GeHfO3 [Pm-3m, #221], at 6 GPa by DFT (r2SCAN) → volume 13 Å3/atom
Al2Mo [I4/mmm, #139] by PET-OMat-S (machine-learned potential) → volume 15 Å3/atom
strontium oxide [P6_3/mmc, #194] by DFT (r2SCAN) → volume 17 Å3/atom [observed: SrO (Fm-3m): volume = 17.01 Å³/atom (diffraction)]
CuSiPS [R3m, #160] by PET-OMAD-S (machine-learned potential) → volume 17 Å3/atom
Sr8P5H [I-4, #82] by r2SCAN+rVV10 → volume 28 Å3/atom
TaTiGe [P-62m, #189] by DFT (r2SCAN) → volume 16 Å3/atom
NpRbF6 [R-3, #148] by r2SCAN+U → volume 17 Å3/atom
RhCu2K3F9 [C2/m, #12] by r2SCAN+U → volume 14 Å3/atom